First-principles data

Ti2InGe (P63/mmc) / r²SCAN / bulk modulus B0 92 GPa
monoclinic MnPtSe3 (C2/m) / r2SCAN+rVV10 / volumetric mass density 7.52 g/cm3 / energy of cohesion 3.98 eV atom⁻¹
hexagonal RaGe3 (P63/mmc) / r²SCAN / magnetic moment per atom 0.00 μ_B/atom
hexagonal ScNbNi3Pt3 (P63/mmc) / r²SCAN / formation energy -0.66 eV atom⁻¹
FeB2O4 (C2) / r2SCAN+U / magnetic moment per atom 0.00 μ_B/atom
monoclinic Mg2Zn3O5 (C2/m) / PBE / minimum atomic pair distance r_min 2.116 Å
orthorhombic NbCl2F2 (Immm) / r2SCAN+rVV10 / formation energy -2.47 eV atom⁻¹
BaCdGa (P-6m2) / r2SCAN+rVV10 / maximum local magnetic moment 0.08 μ_B / μ_0M_s 0.00 T / absolute spin polarisation at the Fermi level 0.0 % / energy of the lowest non-ferromagnetic order relative to the ferromagnetic state -6 meV per magnetic atom
tetragonal CsCd4As3 (P4/mmm) / r²SCAN / formation energy -0.36 eV atom⁻¹
CsCu2Cl3 (Cmcm) / r2SCAN+rVV10 / mean atomic volume 24.5 A^3/atom; vs measured: volume = 26.35 Å³/atom (diffraction)
hexagonal Mg2AgZn3 (P63/mmc) / r2SCAN, for the best-conducting or the mean polarisation / energy of the lowest-lying plasmon mode for the most conducting or the mean polarization 11.76 eV
monoclinic Pb2Ni5O12 (P2/m) / r2SCAN+rVV10 / maximum local magnetic moment 1.58 μ_B / μ_0M_s 0.00 T / energy of the lowest non-ferromagnetic order relative to the ferromagnetic state -5 meV per magnetic atom
orthorhombic SrAlF5 (Pnma) / r²SCAN / mean atomic volume 14.6 A^3/atom; vs measured: SrAlF5 (P21/c): volume = 12.76 Å³/atom (295 K, diffraction)
orthorhombic HfZrNb2N4 (Cmmm) / PBE / N(E) within ~0.2 eV of EF 0.429 states/eV per atom
LiYSF2 (Amm2) / r²SCAN / volumetric mass density 3.93 g/cm3 / ΔE vs. competing phases 49 meV atom⁻¹ / energy of cohesion 5.32 eV atom⁻¹
hexagonal RbFeSiO4 (P63) / PBE / formation energy -2.09 eV atom⁻¹
monoclinic YTiNbO6 (P21/c) / r²SCAN / mean atomic volume 11.7 A^3/atom
monoclinic Mg6BiSb3 (Cm) / PBE / mean atomic volume 26.9 A^3/atom
tetragonal MnGeO4 (I41md) / r2SCAN+U+rVV10 / maximum local magnetic moment 2.57 μ_B / μ_0M_s 0.00 T / energy of the lowest non-ferromagnetic order relative to the ferromagnetic state -15 meV per magnetic atom
rhombohedral Rb3P7 (R3c) / HSE06 / formation energy -0.46 eV atom⁻¹
AgCd (Pm-3m) / PBEsol / N(E) within ~0.2 eV of EF 0.250 states/eV per atom / Fermi velocity averaged over the Fermi surface 14.60 10⁵ m/s / free-carrier plasma energy averaged over all directions 9.243 eV / ⟨ρλ⟩ (orientational average) 8.860 10⁻¹⁶ Ω m²
tetragonal WCo2Ag (P4/mmm), with the lattice vectors of TaCo2Ag / MACE-MPA-0 (machine-learned potential) / min. optical phonon freq. at Γ (imag. as negative) -36.75 cm⁻¹
hexagonal LiThGeH (P-6m2), temperature: 300 / self-consistent phonons (a learned potential corrected by r2SCAN, on DFT's structure as the potential relaxed it when warm) / minimum static SCPH frequency in the supercell at 300 K with a machine-learned potential corrected to r2SCAN 56 cm⁻¹ / SCPH static frequency of the lowest cell-doubling phonon at 300 K with an r2SCAN-corrected MLIP 85 cm⁻¹ / static frequency of the lowest Γ-point optical phonon at 300 K from SCPH with an r2SCAN-corrected potential 125 cm⁻¹ / lowest optical ω_static(Γ), if polar (SCPH, 300 K, r2SCAN-corrected MLP) 125 cm⁻¹ / σ^A (300 K, SCPH, r²SCAN-corrected ML potential) 0.26 / SCPH atomic volume at 300 K using an r2SCAN-corrected potential 16.43 A^3/atom
NaAlMo2O8 (P-3m1) / DD-r2SCANH with spin-orbit coupling / theoretical VBM–CBM gap 6.99 eV; vs measured: NaAlMo2O8 (monoclinic, C2/c): optical gap = 4.5 eV (ceramic, diffuse reflectance)
monoclinic LiTi3In2 (P2/m) / r²SCAN / formation energy -0.20 eV atom⁻¹
trigonal TiPI (P3m1), freestanding sheet, 2-layer slab / LDA / cleavage energy 0.41 J/m²
tetragonal B2NP (P-4m2), under biaxial strain of -1% in the (001) plane / r²SCAN / out-of-plane strain ε⊥ for the (001) orientation 0.474 %
rhombohedral BaZn2(PO4)2 (R-3) / r²SCAN / volumetric mass density 4.81 g/cm3 / energy of cohesion 5.14 eV atom⁻¹
orthorhombic K3Ba2CaBi3 (Imm2) / HSE06 / theoretical VBM–CBM gap 1.23 eV
tetragonal IrO2 (P42/mnm), Vac_O⁰ center, 24-atom supercell / PBEsol / avg. 1NN radial relaxation around the defect (+ outward, − inward) -0.133 Å / maximum displacement of a host atom from its unrelaxed position 0.208 Å
trigonal TlZnMoO4(OH) (P31) / r2SCAN+rVV10 / magnetic moment per atom 0.00 μ_B/atom
orthorhombic CsKAgSb (Pbcm) / r2SCAN+rVV10 / volumetric mass density 4.52 g/cm3 / ΔE vs. competing phases 10 meV atom⁻¹ / energy of cohesion 2.40 eV atom⁻¹